## MnOF (Cmmm)
r²SCAN+rVV10 results
largest atomic magnetic moment: 3.23 μB
saturation magnetic polarisation Js: 0.00 T
energy by which FM order is favored over the best competing order: -57 meV per magnetic atom

## ThSe2O7 (P2_1/c), ISPIN = 1
DFT-r2SCAN results
mean atomic volume: 15 Å^3/atom

## rutile tin dioxide, -1% (001) biaxial strain
MACE-MPA-0+D3(BJ) (machine-learned potential) results
wavenumber of the lowest-lying optical phonon at the Brillouin zone centre (negative if imaginary): 87.76 cm^-1

## Ga2InSb3 (P3m1)
DFT-PBE results
a: 4.486 Å
lattice constant c: 11.01 Å

## InNaS2 (I-42d)
PBEsol, harmonic results
lowest zone-centre optic phonon wavenumber calculated with PBEsol (negative when imaginary): 79 cm^-1
highest Γ-point phonon frequency without LO-TO splitting (PBEsol): 326 cm^-1
lowest phonon frequency at cell-doubling q-points (PBEsol, negative if imaginary): 26 cm^-1
largest imaginary phonon frequency from PBEsol (shown as negative, 0 if none): 0 cm^-1
maximum phonon frequency (PBEsol): 353 cm^-1
⟨ωph⟩ from PBEsol: 178 cm^-1
experiment: InNaS2 (rhombohedral layered, R-3m): highest zone-centre phonon 293 cm⁻¹ (film, 300 K, Raman)

## SbBr3 (Pnma)
r²SCAN+rVV10 results
mean atomic volume: 33 Å^3/atom
experiment: volume 34.31 Å³/atom (diffraction)

## Ni5CoMgGe (Immm)
DFT-r2SCAN results
ΔHf: -0.1 eV atom⁻¹

## copper (Fm-3m)
EAM (force field) results
mean atomic volume: 12 Å^3/atom
experiment: volume 11.81 Å³/atom (diffraction)

## RhCoLi2S4 (P2/m), temperature: 300, bands: hse06, carriers: holes, doping: 19
phonons at Γ and the response to a field (r²SCAN) results
total (electronic + ionic) dielectric constant passed to AMSET: 16.2
effective polar phonon energy: 42 meV

## Na3O (P-3m1)
r²SCAN+rVV10, from the optical spectrum results
plasma frequency ωp of the free electrons: 2.94 eV

## LiNa2F3 (C2/m)
DFT-r2SCAN results
remark: without LO-TO splitting
top zone-centre optical mode: 412 cm^-1

## CuZrSi (P6_3/mmc)
DFT-PBE results
calculated band gap: 0.0 eV

## AsSeS (Fdd2)
DFT-r2SCAN results
ΔHf: -0.1 eV atom⁻¹

## KBe2F5 (C2)
DFT-r2SCAN results
calculated direct gap Eg^dir: 8.34 eV

## AlRh2Li5Si2 (R3m)
DFT-r2SCAN results
magnetic moment per atom: 0.0 μB/atom

## AlMo (P4/mmm)
DFT-r2SCAN results
crystal density: 6.72 g cm⁻³
cohesive energy Ec: 4.69 eV atom⁻¹
density of states at the Fermi level: 0.606 per eV per atom